Simulation summary

r2SCAN+rVV10 shifted to the HSE06 gap run on orthorhombic HgCs₂Cl₄ (Pnma, orthorhombic) finished: static refractive index n(0) = 1.72, high-frequency dielectric constant = 2.96, n at 589 nm = 1.75, long-wavelength Δn = 0.047, 589 nm birefringence = 0.051, Vd = 29
r2SCAN meta-GGA run on trigonal NbVP₂ (P3̄m1, trigonal) finished: wavenumber of the lowest-lying optical phonon at the Brillouin zone centre (negative if imaginary) = 224.7 cm⁻¹, e-ph resistivity at 300 K (I ∥ ab) = 34.24 μΩ cm, phonon-induced electrical resistivity in the c direction at 300 K = 30.01 μΩ cm, λ = 0.310, electron mean free path (EMFP) at 300 K = 5.198 nm
DD-r2SCANH with spin-orbit coupling run on Hf3GeO8 (I-42m) finished: calculated energy gap = 7.2 eV
r2SCAN meta-GGA run on Sr (Fm-3m) finished: mean atomic volume = 57 Å3/atom; vs observed: volume = 56.32 Å³/atom (diffraction)
r2SCAN meta-GGA run on hexagonal Co₇Ge₄(101̄1) surface (P6̄m2, hexagonal), outermost layer a half-occupied layer of Ge, subsurface Co, Ge and 2 Co finished: work function = 4.7 eV
r2SCAN+rVV10 run on RbO (011) covered by KF (100) finished: W_sep = 0.285 J m⁻², shortest film–substrate distance = 2.76 Å, potential step due to the interface dipole = 0.118 eV
r2SCAN meta-GGA run on tetragonal Al₂GaCo₂Mn₂SrAs (P4mm, tetragonal) finished: net magnetization = 0.0 μ_B/atom
r2SCAN meta-GGA run on scheelite ThGeO₄, at 600 K finished: κ_lat = 4.4 W/m·K, lattice thermal conductivity without isotope scattering = 4.4 W/m·K, polycrystalline lattice thermal conductivity (100 nm grain size) = 3.2 W/m·K, lattice thermal diffusivity = 1.5 mm²/s, ρc_v = 2.99 MJ/(m³ K), heat-capacity-weighted anharmonic linewidth (% of frequency) = 2.7
MEAM (force field) run on fluorite-type Al₂Pt, -2.4% uniaxial strain along [111] finished: wavenumber of the lowest-lying optical phonon at the Brillouin zone centre (negative if imaginary) = 333.7 cm⁻¹
r2SCAN meta-GGA run on orthorhombic MgY₂ (Pnma, orthorhombic) finished: mean Bader atomic volume of yttrium = 26.3 Å3, mean Bader atomic volume of magnesium = 37.0 Å3
r2SCAN with HSE06 band edges run on monoclinic ZnMg₂S₃ (Cc, monoclinic), Zn-on-Mg antisite defect, site 4a at 0.0 0.25 0.5, in the growth that favours it most finished: E_f(q = +2, EF = E_VBM) = 0.34 eV, E_f(q = 0, EF = E_VBM) = -0.01 eV
r2SCAN+rVV10 run on Ba2YSe3 (P-3m1) finished: average partial charge on barium by Bader partitioning = 1.33 e, average partial charge on yttrium by Bader partitioning = 1.82 e, average partial charge on selenium by Bader partitioning = -1.50 e
r2SCAN+U+rVV10 run on orthorhombic FeTlBr₃ (Pnma, orthorhombic) finished: energy above hull (E_hull) = 0.0 meV/atom, ρ_calc = 6.03 g/cm³, ΔEf with SOC = -0.869 eV atom⁻¹
HSE06 hybrid DFT run on amorphous HfO2, Ti on Hf's site (remark: this method missed its lab check; a learned potential made the glass) finished: 1σ site-to-site variation in the vertical trap level above EV, charge state change 0 to -1 = 0.20 eV, 1σ site-to-site variation in the vertical trap level above EV, charge state change -1 to 0 = 0.14 eV, 1σ site-to-site variation in the vertical trap level above EV, charge state change -2 to -1 = 0.16 eV
r2SCAN meta-GGA run on orthorhombic CuVTa (Cmmm, orthorhombic) finished: calculated energy gap = 0.0 eV
r2SCAN meta-GGA run on KGeP (P63mc) finished: ρ_calc = 3.144 g/cm³, average nearest-neighbour interatomic distance = 2.704 Å, unit cell dimension a = 3.748 Å, lattice parameter c = 12.39 Å, average distance from the K site to its 6 nearest neighbors = 3.332 Å
r2SCAN+rVV10 run on orthorhombic BeIBr (Ima2, orthorhombic) finished: energy above hull (E_hull) = 17 meV/atom, cohesive energy = 3.15 eV atom⁻¹, ρ_calc = 3.86 g/cm³, ΔEf with SOC = -0.864 eV atom⁻¹
r2SCAN meta-GGA run on tetragonal BeZnF₄ (I4̄, tetragonal) finished: average partial charge on zinc by Bader partitioning = 1.52 e, average partial charge on beryllium by Bader partitioning = 1.78 e, average partial charge on fluorine by Bader partitioning = -0.83 e
r2SCAN+rVV10 run on monoclinic C₇H₈N₂O (C2/c, monoclinic) finished: energy above hull (E_hull) = 167 meV/atom, cohesive energy = 4.90 eV atom⁻¹, ρ_calc = 1.40 g/cm³
HSE06 hybrid DFT run on Li2Zn2Mo2O9 (P-3c1) finished: mean atomic volume = 10 Å3/atom
r2SCAN+U run on Cs2Co3FeF12 (R-3m) finished: net magnetization = 0.3 μ_B/atom
optB88-vdW run on orthorhombic PdGe finished: ΔHf = -0.4 eV atom⁻¹
r2SCAN+rVV10 run on C6H8BKN4 (Cmc21) finished: energy above hull (E_hull) = 253 meV/atom, cohesive energy = 4.71 eV atom⁻¹, ρ_calc = 1.48 g/cm³
r2SCAN+rVV10 run on monoclinic VCoSe₄ (Cm, monoclinic) finished: plasma frequency = 1.33 eV, rms electron group velocity at EF = 3.12 ×10⁵ m/s, ρ0λ product = 90.8 ×10⁻¹⁶ Ω m², smallest principal plasma frequency = 0.99 eV, ħω_p (max) = 1.78 eV, resistivity scaling figure of merit ρλ for the best axis = 51.7 ×10⁻¹⁶ Ω m²
r2SCAN+rVV10 with HSE06 band edges run on Cs₂P₃ (111) with a SrF₂ (111) overlayer finished: valence band step from Cs₂P₃ to SrF₂ = -6.48 eV, conduction band step from Cs₂P₃ to SrF₂ = 1.21 eV
AM05 run on monoclinic KRbSb₂S₄(1 0 0) surface (C2, monoclinic), 15.2 Å film finished: calculated energy gap = 1.8 eV
r2SCAN meta-GGA run on CuAu-type GaInAs₂, Ga vacancy defect complexed with Si on the In site, an ordered alloy (remark: Si_In–v_Ga can rearrange into a lower defect) finished: double acceptor level (-/2-) above Ev = 0.24 eV
DFT-LDA run on rhombohedral Zn₂AuCa (R3m, rhombohedral) finished: electronic density of states near the Fermi level (within about 0.2 eV) = 0.417 states/eV per atom, average Fermi velocity = 8.047 10⁵ m/s, orientationally averaged unscreened plasma frequency = 6.849 eV, unscreened plasma energy in the basal plane = 7.421 eV, Drude plasma frequency for light polarized along c = 5.528 eV, orientationally averaged ρλ figure of merit = 9.996 10⁻¹⁶ Ω m²
DD-RSH-CAM run on MoO₃-II (P2₁/m, monoclinic), O vacancy defect, site 2e at 0.6 0.25 0.18 (remark: further charges may be stable) finished: emission FWHM at 300 K for hole capture in charge state +1 = 0.65 eV
r2SCAN meta-GGA run on tetragonal Mn₅Ti₃B₂ (P4/mbm, tetragonal) finished: plasma frequency = 2.84 eV, rms electron group velocity at EF = 2.94 ×10⁵ m/s, ρ0λ product = 21.2 ×10⁻¹⁶ Ω m², smallest principal plasma frequency = 1.53 eV, ħω_p (max) = 4.42 eV, resistivity scaling figure of merit ρλ for the best axis = 10.1 ×10⁻¹⁶ Ω m²
r2SCAN+U run on CoGa2IrO8 (Cmmm) finished: Co spin moment magnitude (with SOC) = 0.81 Bohr magnetons
r2SCAN+rVV10 shifted to the HSE06 gap run on monoclinic LuKGeS₃ (P2₁/m, monoclinic) finished: calculated excess of the optical onset over the energy gap = 0.13 eV, lowest photon energy with direct absorption coefficient α_dir ≥ 10 μm⁻¹ = 2.61 eV, direct-transition absorption coefficient α(589 nm) = 4.5 per μm, photovoltaic efficiency limit of a 0.5 μm film from direct optical transitions = 22.6 %